DFT results

[r2SCAN] LaSn(410) surface (space group Pnma) (remark: on (410), next to La): activation barrier Ea for dissociative adsorption of N2(g) calculated with the r2SCAN functional = 0.31 eV
[HSE06] Li10O9Zn4 (space group P42/nmc), +1.5% biaxial strain parallel to (001): out-of-plane strain normal to (001) = -1.120 %
[r2SCAN+rVV10] Ag2CuAsS4 (space group I-4): theoretical density = 4.85 g/cm3, energy relative to the most stable decomposition products = 22 meV atom⁻¹, cohesive energy = 3.41 eV/atom
[r2SCAN+rVV10] As2La6P3Te (space group C2/m): interband contribution to ε2 at 3 eV = 7.7, interband contribution to ε2 at 5 eV = 7.7
[r2SCAN+rVV10] SrAgBiCl6 (space group P-31c): Vzz(Ag) = 1.15 ×10²¹ V/m², η of the EFG at Ag = 0.00, Vzz(Sr) = 2.53 ×10²¹ V/m², η of the EFG at Sr = 0.00, size of the Sr NMR quadrupolar coupling CQ = 18.7 MHz, frequency of the uppermost Sr NQR line = 3.11 MHz
[PBEsol] silver phosphate (space group I-42m): atomic volume = 14.0 Å^3/atom [measured: Ag3PO4 (P-43n): volume = 13.68 Å³/atom (diffraction)]
[r2SCAN+rVV10 with HSE06 band edges] ThOTe(001) on top of GaAs(100): valence-band edge of the film above that of the substrate = -0.658 eV, conduction-band edge of the film above that of the substrate = -1.42 eV
[r2SCAN shifted to the HSE06 gap] As2BaLi4 (space group R-3m): refractive index in the long-wavelength limit = 2.76, high-frequency dielectric constant ε∞ = 7.60, n(589 nm) = 3.78, zero-frequency electronic birefringence Δn(0) = 0.180, Δn at 589 nm = 0.650, photon energy hν at the 1 per micron onset of direct absorption = 2.06 eV
[r2SCAN] CuP4O11 (space group P-1): Pugh's ductility index (B/G) = 1.18, longitudinal sound velocity vL = 4.86 km/s, shear-wave speed cs = 3.07 km/s, average acoustic velocity = 3.38 km/s, ΘD = 435 K, κ_min = 1.1 W/(m·K)
[PBEsol] O6SeSrZr (space group P312): average electron effective mass = 0.57 mₑ
[r2SCAN] Al3C3Hf4Ta2 (space group C2/c), neutral V_C (site 1 of 2), 24-atom supercell: average outward breathing displacement of the defect's nearest neighbours = 0.054 Å, largest displacement magnitude among host-lattice atoms = 0.151 Å
[r2SCAN with HSE06 band edges] Ba3Al(BO3)3 (space group R-3), interstitial H, in the growth that favours it most: defect formation energy of the +1 charge state for EF at the valence band edge = -1.36 eV, defect formation energy of the -1 charge state for EF at the valence band edge = 5.55 eV